crystal & symmetry & case & method & remark & result & experimental value \\
\hline
rock-salt VN & Fm-3m & - & vdW-DF3-opt2 & - & incompressibility 333 GPa & VN (Fm-3m): bulk modulus 267.7 GPa (film, from elastic constants measured by line-focus acoustic microscopy) \\
Ca$_{3}$TiTa$_{3}$N$_{8}$ & R-3m & - & DFT-r2SCAN & - & tantalum electric field gradient (EFG) asymmetry parameter 0.61; Ta quadrupolar coupling constant C$_{Q}$ (absolute value) 871 MHz; highest zero-field quadrupole resonance frequency of the Ta nuclei 179 MHz & - \\
ZnSnSbAs & R3m & - & r²SCAN+rVV10 & without LO-TO splitting & highest phonon wavenumber at q = 0 (without LO–TO splitting) 235 cm-1 & - \\
C$_{10}$H$_{9}$I$_{3}$N$_{2}$ & P-1 & - & DFT-HSE06 & - & theoretical minimum direct band gap 2.15 eV; theoretical E$_{g}$ (with SOC) 1.98 eV; theoretical smallest direct gap including spin–orbit coupling (SOC) 2.00 eV & - \\
Ba$_{2}$SiS$_{8}$O$_{28}$ & P2$_{1}$/c & - & DFT-HSE06 & - & theoretical energy band gap 7.14 eV & - \\
Ta$_{6}$CrAl & Pm-3 & - & DFT-r2SCAN & - & magnetic polarization J 0.11 T; degree of spin polarisation at the Fermi energy -36 % & - \\
C$_{3}$H$_{5}$Cl$_{3}$MnN$_{2}$ & C2/c & - & DFT-HSE06 & - & theoretical minimum direct band gap 4.58 eV & - \\
MgPb4S2Se3 & R3m & (11-20) surface, 8.3 Å film & r²SCAN+rVV10 & doubtful: the cells may differ in a second way, such as a distortion that only some of them made, so their differences needn't come from the stated change & surface ionisation energy 4.99 eV & - \\
C$_{12}$H$_{11}$Br$_{2}$NO$_{2}$ & P-1 & - & r²SCAN+rVV10 & - & incompressibility 14 GPa & - \\
Rb$_{2}$KInCl$_{6}$ & Fm-3m & - & r²SCAN+rVV10 & - & E$_{f}$ -1.98 eV per atom & - \\
Li$_{4}$Cu$_{3}$ & I4/mmm & - & PET-OMat-S (machine-learned potential) & - & elastic modulus C$_{44}$ 17.61 GPa; ν (Hill average) 0.306; isotropic aggregate V$_{P}$ 3.910 km s⁻¹; S-wave velocity of the polycrystalline material 2.065 km s⁻¹; θ$_{D}$ from the mean sound velocity 285.0 K & - \\
Y$_{3}$Pd$_{7}$Ag$_{2}$ & R-3m & - & DFT-r2SCAN & - & E$_{f}$ -0.64 eV per atom & - \\
Ba2AgAuO4 & C2/m & +3.38% shear strain between [100] and [001] & PET-OMAD-S (machine-learned potential) & without LO-TO splitting & highest phonon wavenumber at q = 0 (without LO–TO splitting) 551 cm-1 & - \\
C$_{2}$ONCl & P-1 & - & DFT-HSE06 & - & theoretical minimum direct band gap 4.91 eV & - \\
ScTaAl & P4/nmm & - & DFT-r2SCAN & - & E$_{f}$ -0.24 eV per atom & - \\
NaIH$_{6}$ & R-3m & - & DFT-PBEsol & doubtful & lowest zone-center optical phonon frequency (negative if imaginary) -59.18 cm-1 & - \\
La$_{2}$Cu$_{2}$O$_{2}$SeS & P4mm & - & DFT-r2SCAN & signs depend on the cell's orientation & r$_{51}$^ion 1.54 pm/V; r$_{33}$^ion 0.65 pm/V; r$_{13}$^ion -0.04 pm/V & - \\
CeRh3B2 & P6/mmm & - & DFT-r2SCAN & - & Ce 5d partial density of states at the Fermi level per eV per Ce atom 0.29; Ce 4f partial density of states at the Fermi level per eV per Ce atom 0.59; Rh 4d partial density of states at the Fermi level per eV per Rh atom 0.46; B 2p partial density of states at the Fermi level per eV per B atom 0.25 & - \\
Cu$_{2}$GeSTeSe & P2$_{1}$ & - & PET-MAD-S 1.6 (machine-learned potential) & - & lowest zone-center optical phonon frequency (negative if imaginary) 46.43 cm-1 & - \\
stannite Cu$_{2}$HgSiTe$_{4}$ & I-42m & - & r²SCAN+rVV10 & - & shear modulus 24 GPa; Young modulus 63 GPa & - \\
Ag$_{3}$AsO$_{4}$ & C2/c & - & DFT-HSE06 & - & ε$_{inf}$ 4.22; refractive index (RI) 2.06; optical birefringence 0.032; sub-gap reflectivity R 0.119; electronic polarizability 14.5 Å³ per formula unit & - \\
SnAs$_{2}$Se$_{4}$ & Cmcm & - & r²SCAN shifted to the HSE06 gap & - & static refractive index n(0) 5.44; ε$_{inf}$ 29.6; real part of the complex refractive index at 589 nm 4.84; long-wavelength birefringence 1.752; birefringence at 589 nm 0.867; energy at which direct absorption first reaches 1 per micrometre 0.72 eV & - \\
Ga5PAsSb3 & Imm2 & at 1 GPa & OFR2 & - & atomic volume 24.9 Å3/atom & - \\
Sr$_{6}$IrSb$_{2}$ & P-62m & - & r²SCAN+rVV10 & - & mean atoms-in-molecules (AIM) charge on Sr 1.23 e; mean atoms-in-molecules (AIM) charge on Ir -3.12 e; mean atoms-in-molecules (AIM) charge on Sb -2.13 e & - \\